Simulation summary

Q: What does r²SCAN give for LiOCN in R3m, rhombohedral?
A: The volumetric mass density is 1.89 g/cm³, the energy above the convex hull of competing phases is 104 meV atom⁻¹ and the cohesive energy E_c is 5.28 eV per atom.

Task: estimate the DD-r²SCANH with spin-orbit coupling result for the cesium yttrium oxide CsYO₂ in P6₃/mmc, hexagonal.
Answer: theoretical band gap E_g 5.4 eV

Task: estimate the PET-OMAD-S (machine-learned potential) result for the scandium aluminum carbide ScAl₃C₃ in P6₃/mmc, hexagonal ((0001) biaxial strain, ε = +0.75%).
Answer: lowest optical phonon frequency at Γ (imaginary shown as negative) 74.92 1/cm

Task: estimate the r²SCAN result for LaRu2Al3 in P6/mmm (remark: the magnetic order is undecided).
Answer: magnetic moment 0.1 Bohr magnetons per atom

Task: estimate the r²SCAN result for LaH(CN₂) in P2₁/m, monoclinic.
Answer: magnetic moment 0.0 Bohr magnetons per atom

Task: estimate the r²SCAN+U result for the thallium iron fluoride Tl₇Fe₂F₁₁ in Amm2, orthorhombic.
Answer: volumetric mass density 7.86 g/cm³ and energy above the convex hull of competing phases 34 meV atom⁻¹

Task: estimate the r²SCAN+rVV10 result for the strontium palladium arsenide SrPd₂As₂ in I4/mmm, tetragonal.
Answer: magnetic moment 0.0 Bohr magnetons per atom

Task: estimate the r²SCAN+rVV10 result for the sodium tin bromide NaSnBr₃ in R3c, rhombohedral.
Answer: Fröhlich coupling constant for electrons 5.16, large electron polaron binding energy 106.0 meV, dimensionless Fröhlich parameter α (holes) 4.42, Fröhlich polaron binding energy for holes 89.6 meV, average LO phonon energy 19 meV and total (electronic + ionic) dielectric constant used for polaron modeling 21.1

Q: What does r²SCAN give for Th(CN2)2 in I4/mmm (gap: own, wavelength: 589, thickness: 500)?
A: The birefringence Δn at 589 nm is 1.051 and the Abbe number V_d is 14.3.

Q: What does r²SCAN give for BrF₅ in Pnma, orthorhombic?
A: The magnetic moment is 0.0 Bohr magnetons per atom.

Q: What does r²SCAN give for tetragonal NbO(PO₄)?
A: The E_form is -2.7 eV per atom.

Task: estimate the r²SCAN+rVV10 result for the rubidium chromium chloride Rb₂CrCl₄ in P2₁/c, monoclinic.
Answer: E_form -1.9 eV per atom

Task: estimate the r²SCAN result for Sr2CaPd3P3 in P-62m.
Answer: smallest eigenvalue of the plasma frequency tensor 1.84 eV, solar absorption efficiency of a flat surface 49 %, Q_LSP (−ε′/ε″) at 800 nm 1.29, reflectance at 800 nm 60 %, daylight transmittance at a film thickness of 10 nm 54 % and reflectance difference between polarizations at 800 nm 58 points

Q: What does r²SCAN+U give for the potassium cobalt oxide KCoO₂ in P2₁/c, monoclinic?
A: The volumetric mass density is 3.31 g/cm³ and the energy above the convex hull of competing phases is 44 meV atom⁻¹.
When KCoO2 (tetragonal, P4/nmm) is measured, the density is 3.65 g/cm³ (powder, directly measured, not X-ray density).

Task: estimate the r²SCAN result for SrCaZn2Si2 in P-3m1 (no spin).
Answer: K_0 58 GPa

Q: What does GGA-PBE give for InB₂N₂P in P3m1, trigonal?
A: The mean atomic volume is 11 Å³ per atom.

Task: estimate the an optimally tuned hybrid (PBE-based, with a spin-orbit correction) result for sillenite PbBi₁₂O₂₀.
Answer: theoretical difference between the minimum direct gap and the fundamental gap with the optimally tuned hybrid functional 0.00 eV

Q: What does r²SCAN+rVV10 give for tetragonal BiOBr?
A: The volumetric mass density is 8.05 g/cm³, the energy above the convex hull of competing phases is -89 meV atom⁻¹ and the cohesive energy E_c is 3.56 eV per atom.
Measurements on it find a density of 8.08 g/cm³ (tetragonal, 298 K).

Task: estimate the r²SCAN result for AlB2-type MgB₂.
Answer: mean linear thermal expansion coefficient at 300 K within the full quasi-harmonic approximation (r2SCAN) 8.8 10⁻⁶/K and r²SCAN percentage of the remaining modes' thermal expansion offset at 300 K by modes that stiffen with increasing volume 0.0 %
Measurements on it find a linear thermal expansion coefficient of 8.1 10⁻⁶/K.

Q: What does PBE+D3 give for SnHgZnTe3 in P3m1?
A: The orientationally averaged effective hole mass (harmonic average) is 0.234 m0.

Task: estimate the r²SCAN result for Mn5Sb2O12 in R-3.
Answer: E_form -1.9 eV per atom

Task: estimate the r²SCAN result for Li₂CaPt₂ intermetallic in I4/mmm, tetragonal.
Answer: volumetric mass density 8.16 g/cm³, cohesive energy E_c 3.92 eV per atom and electronic DOS g(E_F) 0.16 per eV per atom

Q: What does GGA-PBEsol give for InBNP in P3m1?
A: The E_form is -0.2 eV per atom.

Q: What does GGA-PBEsol give for the zirconium tantalum carbide ZrTaC₂ in P4/mmm, tetragonal?
A: The intrinsic resistivity at 300 K is 17 μΩ·cm.

Task: estimate the GGA-PBEsol result for the cesium rhodium phosphide CsRh₂P₂ in I4/mmm, tetragonal.
Answer: phonon-limited temperature coefficient of resistivity α (300 K) 0.39 % per K

Q: What does HSE06 give for NbMoO₅(OH) in P1, triclinic?
A: The theoretical direct gap E_g^dir is 3.48 eV.

Task: estimate the a learned potential, quasi-harmonic to first order, on a structure that the potential relaxed and DFT didn't result for the thallium strontium oxide Tl₂Sr₂O₃ in I2₁3, cubic.
Answer: α_L (directional avg., 300 K, ML potential) 19.8 10⁻⁶/K, thermodynamic Grüneisen parameter at 300 K computed with a machine-learned interatomic potential 1.78, thermal pressure coefficient αK_T at 300 K (MLIP) 3.74 MPa/K, MLIP-predicted coefficient of thermal expansion α_a at 300 K 19.8 10⁻⁶/K, linear thermal expansivity parallel to b at T = 300 K (machine-learned force field) 19.8 10⁻⁶/K and coefficient of linear thermal expansion parallel to c at 300 K (machine learning force field) 19.8 10⁻⁶/K

Q: What does r²SCAN+rVV10 give for Ti₆RuCu₃ intermetallic in P4mm, tetragonal?
A: The volumetric mass density is 6.57 g/cm³, the energy above the convex hull of competing phases is 20 meV atom⁻¹, the cohesive energy E_c is 5.10 eV per atom and the electronic DOS g(E_F) is 0.62 per eV per atom.

Task: estimate the r²SCAN result for the lithium chromium oxide Li₄Cr₅O₁₁ in C2/m, monoclinic.
Answer: volumetric mass density 4.20 g/cm³, cohesive energy E_c 5.01 eV per atom and electronic DOS g(E_F) 0.312 per eV per atom

Q: What does r²SCAN linear response give for Sr2ReTcO6 in R-3 (transition: Curie)?
A: The θ_CW (linear response) is -1046 K and the magnon bandwidth from linear-response theory is 304 meV.

Task: estimate the r²SCAN result for GdAu in Immm.
Answer: mean atomic volume 24 Å³ per atom
Experiment gives GdAu (Pm-3m) a volume of 23.19 Å³/atom (diffraction).

Q: What does LDA give for AlBN₂ in P-4m2, tetragonal?
A: The theoretical band gap E_g is 3.0 eV.